Calculated properties

According to EAM (force field), tetragonal Co₄Pd₄PtCu₄ (#87) has a K_0 of 147 GPa.
According to r²SCAN, tetragonal BaRuAsF (#129) has a density of states at the Fermi level of 0.17 per eV per atom.
At the mBEEF level, monoclinic Ga₂Al₆N₄Sb₃As (#8) (ε_[010] = +4.5%, uniaxial) shows a calculated energy gap of 0.00 eV.
At the HSE level, monoclinic C₁₆H₁₄Cl₂Cu₂N₂O₂ (#14) shows a calculated energy gap of 2.80 eV.
At the BEEF-vdW level, monoclinic Ag₂CO₃ (ε_[100] = -0.75%, uniaxial) shows an average volume per atom of 14.0 Å³ per atom. Experimentally, unstrained Ag2CO3 (P21/m) has a volume of 12.57 Å³/atom (diffraction).
According to r²SCAN, Hf2ZrAuN (P4/mmm) has an absorption cross section per unit volume of a small sphere in water from 400 to 700 nm of 12 μm²/μm³ and an absorption cross section per unit volume of a small sphere in water from 700 to 1350 nm of 5.3 μm²/μm³.
According to r²SCAN, monoclinic CuPd₃F₉ (#9) has an elastic constant C44 of 11.6 GPa, an elastic constant C55 of 17.8 GPa, an elastic constant C66 of 9.9 GPa, an elastic constant C15 of 2.1 GPa, an elastic constant C25 of -0.4 GPa and an elastic constant C35 of 9.1 GPa.
According to r²SCAN, trigonal Sr₃Al₂TaO₉ (#164) has an EFG tensor eigenvalue V_zz for Al of -0.02 ×10²¹ V/m², an EFG tensor eigenvalue V_zz for Ta of -2.64 ×10²¹ V/m², a η of the EFG at Ta of 0.00, a Ta quadrupolar coupling constant C_Q (absolute value) of 202 MHz and a highest nuclear quadrupole resonance frequency of tantalum of 43.4 MHz.
At the PET-MAD-S 1.6 (machine-learned potential) level, hexagonal Zr₄SiCdC₂ (#187) shows a K_0 of 121 GPa.
At the r²SCAN level, orthorhombic La₅RuGa₂ (#55) shows a shortest La–Ru distance of 2.72 Å and a shortest La–Ga distance of 3.19 Å.
According to r2SCAN+rVV10, Cmcm TiSi2(010) on R-3m Sb2Te3(0001) (remark: this method failed a lab check: work of separation) has a work of separation (WoS) of 1.20 J m⁻².
According to G0W0@r2SCAN, with r2SCAN's spin-orbit correction, Ir2S3 (Pbcn) (wavelength: 940, thickness: 600, diameter: 5, bias: 1.2, gap: G0W0, bands: hse06) has a calculated photodiode band gap of 1.50 eV.
At the r2SCAN+rVV10 level, monoclinic BaGeP (#11) shows an elastic constant C46 of 0.0 GPa.
At the RPA+ on r2SCAN's orbitals level, nitrogen interstitial migration in ordered ferroelectric Hf₀.₅Zr₀.₅O₂ (3+ charge state) (remark: this method missed its lab check) shows an E_mig for diffusion along [1 1̄ 0] of 1.12 eV.
According to r2SCAN+rVV10, monoclinic RbGeI₂Br (#8) has an electron DOS effective mass of 0.31 m_e, a N_c at room temperature of 4.3e+18 per cm³, an energy separation between the two lowest conduction bands of 0.09 eV, an effective mass of holes of 0.098 m_e, a m_h* (DOS) of 0.098 m_e and an effective density of states at the valence band edge at room temperature of 7.7e+17 per cm³.
At the r²SCAN level, tetragonal La₂Pd₄Ge₃As (#115) shows a modulus of rigidity of 31.2 GPa, a tensile modulus of 85.9 GPa, a Poisson's ratio of 0.38, a crystal density of 8.44 g/cm^3, a bulk modulus −V(∂P/∂V) of 114 GPa and a universal anisotropy factor A_U of 0.26.
According to mBEEF, VRuCoAl (P4mm) has an average volume per atom of 12.5 Å³ per atom.
According to r²SCAN, rhombohedral Zn₂InCr₃S₈ (#166) has a calculated slope of the minimum direct gap vs. ln(V/V_0) of 2.40 eV, a logarithmic volume derivative of the magnetic moment of 0.40 and a bulk modulus −V(∂P/∂V) of 89.5 GPa.
According to r2SCAN, against HSE06's band edges, v_C in monoclinic LiBeAl₃Si₃₃C₃₆ (#8) has a donor level below the CBM of 1.32 eV, an E_A − E_V of 2.19 eV and a distance of the deepest charge transition level from the closer band edge of 1.34 eV.
At the r²SCAN level, orthorhombic CuZrTiS₄ (#74) shows a mean energy of the filled sulfur 3p states measured from the Fermi level of -4.18 eV.
At the HISS level, AuAlSe2 (I-42d) (on the lattice of AgAlSe2) shows a calculated smallest valence-to-conduction band gap at the same k-point of 1.527 eV.
According to BLYP, tetragonal MoFe₂Pt₃ (#123) has a DOS within ~0.2 eV of E_F of 0.708 states/eV per atom, a spin polarization near E_F of -16.57 % and a largest local magnetic moment (spin contribution) of 2.870 μB.
According to revPBE, monoclinic Ba₂GaSe₄ (#14) has an average volume per atom of 33.0 Å³ per atom.
At the r²SCAN level, La12Cu5Sn (Immm) shows a density of states at the Fermi level with spin-orbit coupling of 0.97 per eV per atom.
According to r²SCAN, trigonal NaCaAlF₆ (#150) has an energy above the ground-state hull of 0.0 meV per atom, a cohesive energy of 5.16 eV atom⁻¹ and a crystal density of 2.92 g/cm^3.
According to PET-MAD-S 1.6 (machine-learned potential), delta-AuSn (P63/mmc) (+0.5% uniaxial strain along [0001]) has a lowest zone-center optical phonon frequency (negative if imaginary) of 48.46 1/cm.
According to HSE06 with spin–orbit coupling, electron transport in tetragonal BaAg₂SiSe₄ (#121) has a S at carrier concentration 1e+18 cm⁻³ and T = 900 K of -428 uV/K, a S at carrier concentration 1e+19 cm⁻³ and T = 900 K of -237 uV/K and a S at carrier concentration 1e+20 cm⁻³ and T = 900 K of -88 uV/K.
At the r2SCAN+rVV10 level, triclinic ZnF₆ (#2) shows an enthalpy of formation of -1.05 eV atom⁻¹.
According to PBE0, cubic MgTiF₆ (#225) (treated as non-magnetic) has a calculated smallest direct band-gap energy E_g,dir of 7.74 eV and a crystal density of 2.71 g/cm^3.
According to r2SCAN+rVV10, Pnma Sr₃SiO (100) on top of P4mm BaTiO₃ (110) has a work of separation (WoS) of 1.08 J m⁻² and a shortest distance across the interface of 2.44 Å.
According to r2SCAN with spin–orbit coupling, monoclinic ZnWO₄ (#15) has a valence-band spin-splitting energy of 0.00 meV, an α (VB spin splitting) of 0.00 eV Å, a SOC-induced conduction-band spin splitting of 0.00 meV and a conduction-band spin-splitting coefficient α of 0.00 eV Å.
At the r2SCAN+rVV10 level, a (010)-oriented monoclinic Ba₂ZnO₃ surface (#15) shows a VBM depth below vacuum of 2.43 eV.